Measured properties

formula, source, unit cell volume [Å³]
"DyInPt (P-62m, 9 atoms per cell, diffraction)", measured, 191.6
"SrTlVO4 (P212121, Z = 4, diffraction)", measured, 443.2
"Nd(Al5Fe)2 (Cmcm, 52 atoms per cell, 295 K, neutron powder diffraction)", measured, 836.1
"Eu2SiCl2O3 (I4/m, Z = 8, diffraction)", measured, 1192
"HfN (rock-salt, Fm-3m, Z = 4)", measured, 93.58
"Ho7FeI12 (R-3, hexagonal axes, Z = 3, single crystal, 293 K, single-crystal X-ray diffraction)", measured, 2153
"Sr3GaSb3 (P21/c, 56 atoms per cell, diffraction)", measured, 1884
"GdMnGe (Pnma, Z = 4, diffraction)", measured, 244.1
"C11H9NO2 (P-1, Z = 2, 150 K, diffraction)", measured, 451.2
"In3P2O8 (I-43d, 104 atoms per cell, 293 K, diffraction)", measured, 1387
"SrSi2B2O8 (Pnma, Z = 4, diffraction)", measured, 576.1
"InBi (anti-PbO type, P4/nmm, Z = 2)", measured, 119.5
"KTaO3 (perovskite, Pm-3m, 5 atoms per cell, cubic perovskite cell)", measured, 63.52
"C8H16Cl2CuHg2N8 (P-1, Z = 1, 293 K, diffraction)", measured, 459.2
"GaSe (δ, P63mc, 16 atoms per cell, single crystal, X-ray diffraction)", measured, 390.6
"MnAlFe2 (Fm-3m, 16 atoms per cell, experiment)", measured, 198.8
"SrRu2O6 (P-31m, Z = 1, 295 K, powder diffraction)", measured, 122.8
"Ta4Ni2C (Fd-3m, 112 atoms per cell, powder)", measured, 1565
"Ba2Eu2Ti2Cu2O11 (P4/mmm, Z = 1, diffraction)", measured, 237.8
"Li13Sn5 (P-3m1, 18 atoms per cell, diffraction)", measured, 327.5
"B3Ru2 (P63/mmc, 10 atoms per cell, diffraction)", measured, 93.65
"Cu5P2O10 (P-1, 17 atoms per cell, diffraction)", measured, 193
"PrOs4As12 (Im-3, Z = 2, X-ray diffraction)", measured, 620.9
"Cs3NiF7 (P4/mbm, Z = 2, diffraction)", measured, 427.3
"PtSb2 (Pa-3, 12 atoms per cell)", measured, 267.1
"GeP (C2/m, Z = 12, 90 K, diffraction)", measured, 497.9
"BaAg2GeS4 (I-42m, Z = 2, single crystal, single-crystal X-ray diffraction)", measured, 373.1
"DyIO (P4/nmm, Z = 2, neutron powder diffraction at 40 or 80 K)", measured, 141.5
"Ba3GeS5 (Pnma, 36 atoms per cell, 296 K, diffraction)", measured, 989.6
"Be13U (D2_3, Fm-3c, 112 atoms per cell)", measured, 1077
"Mg3Al2Si3O12 (Ia-3d, 160 atoms per cell, 293 K, diffraction)", measured, 1502
"Li3HTe (cubic antiperovskite, Pm-3m, 5 atoms per cell, 300 K, powder XRD)", measured, 75.26